DFT results

formula	symmetry	system	theory	remark	result	lab value
amorphous WO3	-	As on W's site	HSE	this method missed its lab check; a learned potential made the glass	standard deviation over sites of the vertical level above valence band (charge 0 to -1) 0.31 eV; standard deviation over sites of the vertical level above valence band (charge -2 to -1) 0.78 eV; standard deviation over sites of the vertical level above valence band (charge -3 to -2) 0.42 eV	-
Tb4Fe3B6	C2/m	-	r²SCAN	-	mean Bader charge (Tb) 1.23 e; mean Bader charge (Fe) -0.42 e; mean Bader charge (B) -0.61 e	-
olivine-type SnMg2S4	-	-	r²SCAN	-	vibrational free energy (50 K) 40 meV/atom; vibrational free energy (100 K) 38 meV/atom; vibrational free energy (200 K) 23 meV/atom; vibrational free energy (298 K) -1 meV/atom; vibrational free energy (600 K) -118 meV/atom; vibrational free energy (1000 K) -331 meV/atom	-
Ca3Co4P4	I-43m	(211) surface, ending in Ca (out of CaCoP) over P	r²SCAN	-	work function 2.69 eV	-
quartz-type GaAsO4	-	-	LDA	-	isotropic shear modulus 19.8 GPa; isotropic Young's modulus 50.5 GPa; isotropic Poisson's ratio 0.276; elastic constant C11 51.3 GPa; elastic constant C12 24.7 GPa; elastic constant C13 24.4 GPa	C11 = 59.32 GPa (single crystal, Brillouin spectroscopy), C12 = 21.1 GPa (single crystal, Brillouin spectroscopy)
C7H12O6	P2_1, no. 4	-	r2SCAN+rVV10	-	volume 7.8 Å³/atom	-
Y5Ga2	C2/c	-	r²SCAN	-	shear modulus 30.1 GPa; Young's modulus 76.0 GPa; Poisson ratio 0.26; density 4.86 g/cm³; hydrostatic bulk modulus 52.8 GPa; universal anisotropy index 0.49	-
YI3	R-3	(0001) surface, ending in 3 I over 2 Y	r2SCAN+rVV10	-	surface energy 0.10 J/m2	-
Fe2MgO4	Cmcm, no. 63	-	r²SCAN	-	mean spins with what they induce (Fe) 4.8 μB	-
SrCuAgSn2	I-4m2	-	r²SCAN	-	unscreened plasma energy of free electrons 5.54 eV; least unscreened plasma energy over polarisations 5.02 eV; lowest plasmon 12.03 eV; sunlight absorbed by an opaque piece 45 %; daylight through a 10 nm film 34 %; width of hyperbolic range 0.00 eV	-
IrLuSr2O6	P2_1/c, no. 14	-	r²SCAN	-	mean phonon frequency 293 cm-1; Debye temperature of the mean phonon frequency 562 K; widest phonon gap 101 cm-1; zero point energy 54.5 meV/atom; isochoric specific heat at 298 K 0.322 J/(g K)	-
FeV2Se4	Cm	-	r²SCAN	may be too low, without LO-TO splitting	highest phonon frequency 292 cm-1	-
In16Ti47Sb	Cm, no. 8	-	r²SCAN	the magnetic order is undecided	net moment 0.03 μB/atom	-
NbAlCl8	Cmcm, no. 63	-	r2SCAN+rVV10	-	volume 26.6 Å³/atom	-
CaLa4O6	C2/m	(111) surface	r²SCAN	-	surface energy 0.55 J/m2	-
K3MoO3(PO4)	C2/m	at 300 K	r²SCAN	-	lattice thermal conductivity 0.82 W/(m K); isotopically pure lattice thermal conductivity 0.82 W/(m K); lattice thermal conductivity in 100 nm grains 0.77 W/(m K); lattice thermal diffusivity 0.41 mm²/s; isochoric heat capacity 2.02 MJ/(m³ K)	-
Pt4BaAs6	C2/c, no. 15	evaluated at temperature T = 600 K	r²SCAN	-	frequency below which heat is carried in 100 nm grains (50%) 55 cm-1; frequency below which heat is carried in 100 nm grains (90%) 118 cm-1	-
WSe2	P-6m2, no. 187	-	r2SCAN+rVV10 and r2SCAN	signs depend on the cell's orientation	piezoelectric strain coefficient (d22) 1.1 pC/N	-
InHg2AgTe2Se2	Fmm2, no. 42	-	r²SCAN	-	volume 31.7 Å³/atom	-
LiSc5P4S2	R-3m	-	r²SCAN	-	net moment 0.00 μB/atom	-
CuI2Cl	P21/m	-	r2SCAN with spin–orbit coupling	-	valence spin splitting 0.00 meV; valence spin splitting coefficient α 0.00 eV Å; conduction spin splitting 0.00 meV; conduction spin splitting coefficient α 0.00 eV Å	-
WNbB2	Amm2, no. 38	-	r²SCAN	-	elastic constant (C11) 572 GPa; elastic constant (C12) 191 GPa; elastic constant (C13) 194 GPa; elastic constant (C22) 533 GPa; elastic constant (C23) 206 GPa; elastic constant (C33) 546 GPa	-
ScNbAs2	R3m	-	r²SCAN	-	shear modulus 75.4 GPa; Young's modulus 188 GPa; Poisson ratio 0.25; density 6.28 g/cm³; hydrostatic bulk modulus 123 GPa; universal anisotropy index 0.55	-
AmURa2O6	C2/m, no. 12	-	r2SCAN+U	-	sizes of spin moments (with spin-orbit coupling, U) 0.88 μB; sizes of spin moments (with spin-orbit coupling, Am) 5.12 μB	-